[PBE0] SnP2S6 (R3): calculated band-gap energy = 2.98 eV [observed: band gap = 2.3 eV (layered rhombohedral R3, single crystal, UV-Vis-NIR transmission)]
[hybrid DFT (HSE06)] ordered Cs0.5Rb0.5Te (Pmc21), biaxially strained by -1% in the (001) plane: calculated band-gap energy = 1.71 eV
[HSE06+D3(BJ)] C8H8OS2 (P-1), biaxially strained by +1.5% in the (001) plane: calculated band-gap energy = 2.83 eV
[hybrid DFT (HSE06)] VBiRbI6 (P312): calculated band-gap energy = 3.03 eV
[hybrid DFT (HSE06)] ScLu2LaBa3O9 (I4mm): calculated band-gap energy = 3.85 eV
[MS2] ScRbTe2 (P63/mmc), +1.6% biaxial strain in (0001), no Poisson relaxation: calculated band-gap energy = 1.34 eV
[hybrid DFT (HSE06)] ZnAgCuSiSe2Te2 (C2): calculated band-gap energy = 0.92 eV
[hybrid DFT (HSE06)] Pb2KP5O15 (Pc): calculated band-gap energy = 5.78 eV
[r2SCAN+D3(BJ)] Pt2Sn2S6TeSe (Cm): calculated band-gap energy = 0.89 eV
[hybrid DFT (HSE06)] Bi2Sn3PtCa3 (P-62m): calculated band-gap energy = 0.00 eV
[hybrid DFT (HSE06)] ZrV(PO4)3 (R3c): calculated band-gap energy = 2.61 eV
[hybrid DFT (HSE06)] NiSrTeO6 (P312): calculated band-gap energy = 3.22 eV
[DFT (r2SCAN)] SbAlPAs (Cm): calculated band-gap energy = 0.00 eV
[hybrid DFT (HSE06)] rock salt CdS, at a pressure of 2.5 GPa: calculated band-gap energy = 1.24 eV [observed: CdS (P63mc) at ambient pressure: band gap = 2.42 eV (bulk)]
[hybrid DFT (HSE06)] Pt3YP (P4mm): calculated band-gap energy = 0.00 eV
[hybrid DFT (HSE06)] Cu2SiS3 (Fdd2): calculated band-gap energy = 2.15 eV [observed: Cu2SiS3 (phase not stated): band gap = 2.56 eV]
[optB88-vdW] Al5PtRu4 (P4/mmm), using the Co4PtAl5 cell parameters: calculated band-gap energy = 0.00 eV
[DFT-LDA] PtMo2Ti2 (I4/mmm): calculated band-gap energy = 0.00 eV
[DFT (r2SCAN)] Ni3Pt (Pmmn): calculated band-gap energy = 0.00 eV
[hybrid DFT (HSE06)] Sr3BeN2O (P4/mmm), (110) surface, 7.9 Å film: calculated band-gap energy = 1.69 eV
[DFT (r2SCAN)] 8-MnP4: calculated band-gap energy = 0.72 eV [observed: band gap = 0.28 eV (monoclinic 8-layer (8L), single crystal, thermal gap, twice the resistivity activation energy, resistivity vs temperature)]
[r2SCAN+rVV10] Hg2Br3I (Cm), at 2 GPa: calculated band-gap energy = 1.63 eV
[hybrid DFT (HSE06)] Ag2Pt, (10-11) thin film, thickness ≈ 11 Å, indexed as {511} in the underlying cubic cell, Pd substituted for the outermost Ag: calculated band-gap energy = 0.00 eV
[hybrid DFT (HSE06)] GaDy3S6 (Cmc21) (remark: 4f levels left out): calculated band-gap energy = 3.03 eV [observed: band gap = 2.8 eV (powder, optical absorption edge)]
[hybrid DFT (HSE06)] C32H30Fe2N4O2 (P-1): calculated band-gap energy = 3.98 eV
[PBEsol+DMFT] HfPtNiZn (F-43m): calculated band-gap energy = 0.00 eV
[HSEsol] InCuCs2Cl6 (Fm-3m): calculated band-gap energy = 1.37 eV
[hybrid DFT (HSE06)] (110) RuSbAs surface (P21/c), film thickness 12.4 Å: calculated band-gap energy = 0.36 eV
[hybrid DFT (HSE06)] K2PO4 (P21/c): calculated band-gap energy = 5.86 eV
[hybrid DFT (HSE06)] Rb3NdDy2S6 (C2/m) (remark: 4f levels left out): calculated band-gap energy = 3.16 eV
[hybrid DFT (HSE06)] pyrochlore Ti2Y2O7, at the r2SCAN geometry: calculated band-gap energy = 4.49 eV
[r2SCAN+U] MnTaNbO6 (P42nm): calculated band-gap energy = 1.90 eV